1. Ni1 Zn7 (space group Fm-3m): DFT (r2SCAN) nickel electric field gradient (Vzz) 0.00 ×10²¹ V/m²
2. Cs1 Nb1 Te4 Tl2 (space group I-42m): PET-OMAD-S (machine-learned potential) C44 3.78 GPa, νH 0.360, polycrystalline longitudinal sound velocity 1.878 km/s, transverse wave speed cT in a polycrystalline solid 0.879 km/s, θD from the mean sound velocity 87.73 K
3. Al1 La1 Si1 (space group P-6m2): DFT (r2SCAN) intraband plasma frequency 2.38 eV, Fermi-surface rms average of vF 4.64 ×10⁵ m/s, ρλ 44.7 ×10⁻¹⁶ Ω m², minimum plasma frequency 2.27 eV, largest intraband plasma frequency 2.43 eV, ρλ product along the best axis 42.6 ×10⁻¹⁶ Ω m² [expt.: Al1 La1 Si1 (I41md): plasma energy 1.49 eV (single crystal, 295 K, infrared reflectivity)]
4. LaPd2PtSi (space group I4mm): DFT (r2SCAN) (remark: metallic, and in good metals electrons carry most of the heat) K/G 2.99, longitudinal sound velocity vL 4.40 km/s, shear wave velocity 2.12 km/s, Debye velocity 2.38 km/s, Debye temperature (ΘD) 267 K, minimum lattice thermal conductivity κ_min 0.68 W m⁻¹ K⁻¹
5. ScPd2Zn (space group P4/mmm): DFT-PBEsol mean density of states in a window of roughly ±0.2 eV centred on EF 0.596 states/eV per atom, Fermi-surface average of vF 4.013 10⁵ m/s, isotropic shear modulus μ (Hill approximation) 35.96 GPa, Young's modulus (Voigt–Reuss–Hill average) 99.41 GPa, C11 169.3 GPa, C12 124.8 GPa
6. Cu1 Mn1 O4 V1 (space group Cmcm): r²SCAN+U+rVV10 compression modulus 127 GPa
7. tetragonal thulium oxyiodide (001)/tetragonal InGaP2(100) [zincblende (110)] stack: r²SCAN+rVV10 with HSE06 band edges (remark: 4f levels left out) VBO (TmOI − InGaP2) -1.54 eV, CBO (TmOI − InGaP2) 0.69 eV
8. Bi1 O3 Y3 (space group C2/m), chlorine dopant on an oxygen site, 4i site at (0.06, 0, 0.19), under the growth conditions most favorable for the defect: r²SCAN with HSE06 band edges formation energy (EF = Eg/2) 1.29 eV
9. C16H14N4O3S (space group P-1): r²SCAN+rVV10 distance to the convex hull 328 meV per atom, cohesive energy per atom 4.97 eV/atom, mass per unit volume 1.56 g/cm³
10. Ba2 Nb1 O6 Tl1 (space group Fm-3m): hybrid DFT (HSE06) total magnetic moment per atom 0.00 μ_B/atom
11. K2SiAs2 (space group Ibam): mTASK (remark: doubtful) hole conductivity effective mass (directional harmonic mean) 1.252 m0
12. Al3 Mn1 Rh2 (space group P4/mmm), ε_biax = +1.5% in the (001) plane: revTPSS mean density of states in a window of roughly ±0.2 eV centred on EF 0.361 states/eV per atom, spin polarisation of the electronic states near the Fermi level 12.50 %, maximum spin magnetic moment on a single atom 2.429 μ_B
13. MgLa2N2 (space group I4/mmm): DFT-PBEsol volume 18.9 Å3/atom
14. Ge1 O8 Si1 Zr2 (space group I-4): SevenNet-0 (machine-learned potential) volume 10.5 Å3/atom
15. Ca1 Cu1 Ga1 Sr1 (space group Amm2): SCAN (remark: doubtful: it includes the strain energy of another functional's geometry) formation energy -0.28 eV/atom
16. Au1 Br4 Ir1 (space group C2/c): r²SCAN+rVV10 n(Au 5d) per atom summed over filled states 9.7, centre of gravity of the occupied Au 5d states with respect to the top of the valence band -2.30 eV, n(Ir 5d) per atom summed over filled states 7.6, centre of gravity of the occupied Ir 5d states with respect to the top of the valence band -2.19 eV, n(Br 4p) per atom summed over filled states 5.2, centre of gravity of the occupied Br 4p states with respect to the top of the valence band -3.19 eV